Calculated properties

Q: What does PBEsol give for half-Heusler AlLiSi?
A: The formation energy per atom is -0.20 eV atom⁻¹.

Task: estimate the r²SCAN result for AgBi(IO3)4 [Cc].
Answer: electronic part of the relative permittivity (ε$_{el}$) 4.56

Task: estimate the r²SCAN result for Cs4Mo3Re2O18 [C2/c].
Answer: formation energy per atom -2.14 eV atom⁻¹

Q: What does r²SCAN give for rock-salt SnAs [No. 225] (at a pressure of 3 GPa)?
A: The ρ(300 K) is 7.3 μΩ cm.
Measurements on SnAs (Fm-3m) at ambient pressure find a resistivity of 50 μΩ cm (298 K).

Task: estimate the r²SCAN result for beta-CdAg$_2$I$_4$ [No. 121].
Answer: r2SCAN electronic dielectric constant 4.50

Q: What does PBE give for Ba$_2$Si [No. 62]?
A: The theoretical density is 4.35 g cm⁻³, the atomisation energy per atom is 3.11 eV atom⁻¹ and the N(E$_F$) is 0.02 per eV per atom.

Task: estimate the PBEsol result for ZnMgO$_2$ [No. 166].
Answer: calculated direct band gap 2.928 eV
Experiment gives ZnMgO2 (alloy, P63mc) a band gap of 4.5 eV (film).

Q: What does PBE give for NaO [P-62m]?
A: The unit-cell edge length a is 6.279 Å and the unit cell dimension c is 4.508 Å.
Experiment gives it a = 6.22, c = 4.47 Å (hexagonal).

Q: What does PET-OMAD-S (machine-learned potential) give for antifluorite Na$_2$Te?
A: The frequency of the lowest Γ-point optical mode (negative values denote imaginary frequencies) is 133.5 cm-1.

Q: What does optB88-vdW give for rhombohedral TiCdO$_3$?
A: The calculated band gap is 2.97 eV.
Measurements on TiCdO3 (R-3) find a band gap of 3.98 eV (film, 125.07 nm, UV-Vis transmission).

Task: estimate the r²SCAN result for SrHg2 [Imma].
Answer: formation energy per atom -0.56 eV atom⁻¹

Q: What does r2SCAN+rVV10 give for Mn3S3·2H2O [C2]?
A: The maximum atomic magnetic moment μ$_{max}$ is 4.29 Bohr magnetons, the saturation magnetic polarisation J$_s$ is 0.00 T and the energy gain of the FM state over the most stable alternative spin configuration is -107 meV per magnetic atom.

Task: estimate the r²SCAN result for Cs2NiPO5H [Cc].
Answer: theoretical density 4.14 g cm⁻³, decomposition energy (negative if stable) 57 meV/atom and atomisation energy per atom 4.51 eV atom⁻¹

Task: estimate the LDA result for AlGaScN$_3$ [No. 156].
Answer: formation energy per atom -1.36 eV atom⁻¹

Q: What does r2SCAN+rVV10 give for Ag$_2$Rb$_2$GeSe$_4$ [No. 72]?
A: The formation energy per atom is -0.73 eV atom⁻¹.

Q: What does PBE give for the (0001) face of SnGe [No. 166] (hydrogen-terminated film, 7.1 Å thick) (remark: doubtful: the gap is so narrow that the bands may be crossed or inverted)?
A: The calculated band gap is 0.11 eV.

Task: estimate the PBE result for YCd3 [Pm-3m] (wavelength: 633, thickness: 10).
Answer: smallest principal value of ħω_p 5.89 eV, lowest plasmon energy 9.82 eV, transparency bandwidth above the lowest plasmon energy 1.07 eV, R(633 nm) 61 %, −ε$_1$/ε$_2$ at 633 nm 0.61 and CIELAB lightness 80

Task: estimate the r²SCAN result for LuKS$_2$ [No. 166].
Answer: total magnetic moment per atom 0.00 μB/atom

Q: What does r2SCAN+rVV10 give for sarcopside-type Ni$_3$P$_2$O$_8$?
A: The total magnetic moment per atom is 0.00 μB/atom.

Task: estimate the PBEsol result for CaMg2As2 [P-3m1] (on the lattice of CaMg2Sb2).
Answer: mean nearest-neighbour distance 2.903 Å and mean distance d$_{avg}$ of the 7 nearest atoms from the As site 3.015 Å

Task: estimate the MACE-MPA-0 (machine-learned potential) result for RuO$_2$ [No. 136].
Answer: atomic volume 11.0 Å³/atom
As measured, it has a volume of 10.45 Å³/atom (diffraction).

Q: What does r2SCAN+U give for Co$_3$Ca$_4$O$_9$ [No. 1]?
A: The theoretical density is 4.42 g cm⁻³ and the decomposition energy (negative if stable) is 70 meV/atom.

Q: What does PBEsol give for wurtzite AlAs?
A: The transverse acoustic velocity v$_T$ in polycrystalline form is 3.208 km/s and the Debye temperature Θ$_D$ from the average sound velocity is 374.5 K.
When AlAs (cubic, F-43m) is measured, the Debye temperature is 417 K (300 K).

Q: What does r2SCAN+rVV10 give for Cs$_2$GeCl$_4$ [No. 42]?
A: The atomic volume is 33.9 Å³/atom.

Q: What does r²SCAN give for TlOH [P213]?
A: The r2SCAN electronic dielectric constant is 5.15.

Q: What does r2SCAN+rVV10 give for Nb2Pd [Fmmm]?
A: The atomic volume is 16.6 Å³/atom.

Q: What does MACE-MPA-0 (machine-learned potential) give for VAlNAs [P3m1] (remark: doubtful: it relaxed to a cell whose proportions differ from the given one's by over 8%)?
A: The frequency of the lowest Γ-point optical mode (negative values denote imaginary frequencies) is 90.61 cm-1.

Task: estimate the PBEsol result for SnAuY [No. 186] (remark: doubtful).
Answer: phonon-induced electrical resistivity parallel to the basal plane at 300 K 34.26 μΩ cm, ρ$_{ph}$(300 K) along c 94.55 μΩ cm, e-ph coupling constant 0.111 and electronic mean free path at T = 300 K 28.05 nm

Task: estimate the r²SCAN result for Co$_2$MnScSi$_2$ [No. 31].
Answer: theoretical density 5.68 g cm⁻³, decomposition energy (negative if stable) 40 meV/atom, atomisation energy per atom 4.92 eV atom⁻¹ and N(E$_F$) 0.34 per eV per atom

Q: What does r2SCAN+D4 give for N$_2$S$_7$O$_5$ [No. 1]?
A: The calculated minimum direct energy gap is 0.91 eV.

Task: estimate the r2SCAN+rVV10 result for NaPF6 [P1].
Answer: calculated band gap 8.39 eV

Task: estimate the r2SCAN, averaged at 300 K result for Li$_2$GeTeO$_6$ [No. 146].
Answer: average effective mass of holes 6.10 m_0